Calculated properties

With r²SCAN, we obtain for Cd3ZnSe4 (P3m1, no. 156) a volume of 27.3 A^3/atom.
With r²SCAN, we obtain for MnRhSn4 (I422, no. 97) a volume of 20.2 A^3/atom.
With r2SCAN+rVV10, we obtain for SrSe3 (Aea2, no. 41) a volume of 28.3 A^3/atom.
With r²SCAN, we obtain for Sr4ZrTiGe2O12 (P3_221, no. 154) a volume of 12.0 A^3/atom.
With r2SCAN+rVV10, we obtain for Rb3KNp2Se6 (C2/m) a volume of 32.5 A^3/atom.
With r²SCAN, we obtain for Ca2Pt4AlSi3 (C222) (no spin) a volume of 17.6 A^3/atom.
With r2SCAN+U, we obtain for K2FeP2O6 (C2/m) a volume of 13.4 A^3/atom.
With r²SCAN, we obtain for W2IrRu (Cmmm, no. 65) a volume of 14.8 A^3/atom.
With r²SCAN, we obtain for TaRh2 (C2/m, no. 12) a volume of 15.0 A^3/atom.
Calculations on Mn3Ni14Be8Si3 (P4/nmm, no. 129) with r²SCAN yield a volume of 9.9 A^3/atom.
Calculations on ZnGeTe (P3m1, no. 156) with WC yield a volume of 21.9 A^3/atom.
With LAK, we obtain for Ca3PBr2Cl (P4/mmm, no. 123) a volume of 28.4 A^3/atom.
Calculations on C13H19ClO4 (P2_1, no. 4) with r2SCAN+rVV10 yield a volume of 8.7 A^3/atom.
With r2SCAN+U, we obtain for CaV3O5 (P2_1/m, no. 11) a volume of 10.6 A^3/atom.
Calculations on Ca15Zn4BeO20 (P1, no. 1) with r2SCANh yield a volume of 12.9 A^3/atom.
With r²SCAN, we obtain for monoclinic LaTaO4 a volume of 13.7 A^3/atom. Experiment gives it a volume of 13.59 Å³/atom (diffraction).
Calculations on Ni9Zn2Ge (P4/mmm, no. 123) with r²SCAN yield a volume of 11.0 A^3/atom.
Calculations on CsK3Na8 (P3m1, no. 156) with r²SCAN yield a volume of 51.6 A^3/atom.
Calculations on Ti4Mg3 (I4/mmm, no. 139) with MACE-MPA-0 (machine-learned potential) yield a volume of 19.1 A^3/atom.
With HSE06, we obtain for Zn2BeO3 (Cmc2_1, no. 36) a volume of 9.9 A^3/atom.
With PET-OMat-S (machine-learned potential), we obtain for Rb2TiBrCl5 (I4mm) (+1.5% uniaxial strain along [110]) a volume of 31.0 A^3/atom.
Calculations on BiSc4Se3 (Pmmm, no. 47) with r²SCAN yield a volume of 22.1 A^3/atom.
With r²SCAN, we obtain for Ga4Sb3P (P-43m) (-3% uniaxial strain along [111]) a volume of 26.0 A^3/atom.
Calculations on Ca5P3 (C2/m, no. 12) with r2SCAN+rVV10 yield a volume of 24.7 A^3/atom.
Calculations on Tl2SnSeS (P21/m) with r2SCAN+rVV10 yield a volume of 30.3 A^3/atom.
Calculations on Ag2MgSnS4 (I-4, no. 82) with r²SCAN yield a volume of 23.9 A^3/atom.
With r2SCAN+rVV10, we obtain for HfTiN2Br2 (Pmm2, no. 25) a volume of 19.6 A^3/atom.
With r²SCAN, we obtain for WAs2 (C2/m, no. 12) (+1.6% biaxial strain in the (001) plane) a volume of 17.4 A^3/atom.
Calculations on Co6Sn2B (Fm-3m) with r²SCAN yield a volume of 11.8 A^3/atom.
Calculations on HfPt9In2 (P4/mmm, no. 123) with r²SCAN yield a volume of 16.1 A^3/atom.
Calculations on Ga5P3Sb2 (R3m) (+3% biaxial strain in the (11-20) plane) with r²SCAN yield a volume of 24.6 A^3/atom.
Calculations on Sr2ZrAu3Sb4 (P-4m2, no. 115) with optPBE-vdW yield a volume of 27.1 A^3/atom.